First-principles data

ordered Cs₀.₅Rb₀.₅InF₃ [F4̄3m]
functional: r²SCAN
volume per atom: 20.3 Å3/atom

rock-salt BaSe [Fm-3m], -1% biaxial strain in the (001) plane
functional: GGA-PBEsol
volume per atom: 34.7 Å3/atom
observed: unstrained BaSe (Fm-3m): volume 35.94 Å³/atom (diffraction)

zinc blende BeS [F4̄3m]
functional: HSE
volume per atom: 14.3 Å3/atom

Sm3AuSnS7 [P63]
functional: r²SCAN
volume per atom: 22.5 Å3/atom

Cr [Im-3m]
functional: r²SCAN
volume per atom: 11.2 Å3/atom
observed: volume 11.99 Å³/atom (diffraction)

Cu₃VSe₄ [P4̄3m]
functional: r2SCAN+rVV10
volume per atom: 21.2 Å3/atom

Nb₂Bi₂N [P3̄m1]
functional: r²SCAN
volume per atom: 21.2 Å3/atom

double perovskite Cs₂NaLaCl₆
functional: r2SCAN+rVV10
volume per atom: 32.4 Å3/atom

NaWO3F [P21]
functional: r2SCAN+rVV10
volume per atom: 12.7 Å3/atom

CuSO4 [C2/c]
functional: r²SCAN
volume per atom: 12.8 Å3/atom
observed: CuSO4 (Pnma): volume 11.30 Å³/atom (diffraction)

B20 RuSi
functional: PET-OMAD-S (machine-learned potential)
volume per atom: 12.9 Å3/atom

WMoIrO₉ [P4mm], at 6 GPa
functional: PET-OMAD-S (machine-learned potential)
volume per atom: 13.2 Å3/atom

BaNi₃P [I4mm]
functional: r2SCAN+rVV10
volume per atom: 16.0 Å3/atom

RbOsCl₆ [F4̄3m]
functional: r2SCAN+rVV10
volume per atom: 29.2 Å3/atom

β-Ge₃N₄
functional: PET-OMat-S+D3(BJ) (machine-learned potential)
volume per atom: 12.5 Å3/atom

LaNiRhAs₂ [P4/nmm]
functional: r²SCAN
volume per atom: 18.0 Å3/atom

β-MoB2 [R-3m]
functional: GGA-PBE
volume per atom: 9.2 Å3/atom
observed: MoB2 (P6/mmm): volume 8.14 Å³/atom (diffraction)

LuNi₄Cd [F4̄3m]
functional: GGA-PBE
volume per atom: 14.2 Å3/atom

CuAlP₂Se₆ [P3̄1c]
functional: r2SCAN+rVV10
volume per atom: 22.3 Å3/atom

rock-salt LaSb [Fm-3m], -2% biaxial strain in the (001) plane
functional: LDA
volume per atom: 31.8 Å3/atom
observed: unstrained LaSb (Fm-3m): volume 34.17 Å³/atom (diffraction)

CdZn₂Sb₂ [P3̄m1]
functional: PET-OMat-S (machine-learned potential)
volume per atom: 25.0 Å3/atom

rock salt SrSe
functional: GGA-PBEsol
volume per atom: 29.9 Å3/atom
observed: volume 30.23 Å³/atom (diffraction)

Tl₄SnTe₃ [I4/mcm]
functional: r2SCAN+rVV10
volume per atom: 31.9 Å3/atom
observed: volume 31.84 Å³/atom (diffraction)

beta1-Ni₃Si, +0.8% uniaxial strain along [111]
functional: GFN1-xTB (tight binding)
volume per atom: 12.7 Å3/atom

BaSn₂Bi [P4/mmm]
functional: r²SCAN
volume per atom: 31.9 Å3/atom

BeZnS₂ [P3m1], +1% uniaxial strain along [0001]
functional: WC
volume per atom: 16.8 Å3/atom

Mg₃Co₄Ge₄ [Immm]
functional: r²SCAN
volume per atom: 15.1 Å3/atom

K2In2Al3F13 [P-1]
functional: r2SCAN+rVV10
volume per atom: 14.2 Å3/atom

Rb2SbCl6 [P4/mmm]
functional: HSE
volume per atom: 32.3 Å3/atom
observed: Rb2SbCl6 (Fm-3m): volume 28.96 Å³/atom (293 K, diffraction)

CsSi₄(SeH)₃Se₇ [R3]
functional: r²SCAN
volume per atom: 32.0 Å3/atom

γ-Nb₄N₃
functional: GGA-PBE
volume per atom: 12.0 Å3/atom

L12 Pt₃In [Pm3̄m]
functional: r²SCAN
volume per atom: 16.2 Å3/atom
observed: volume 15.86 Å³/atom (diffraction)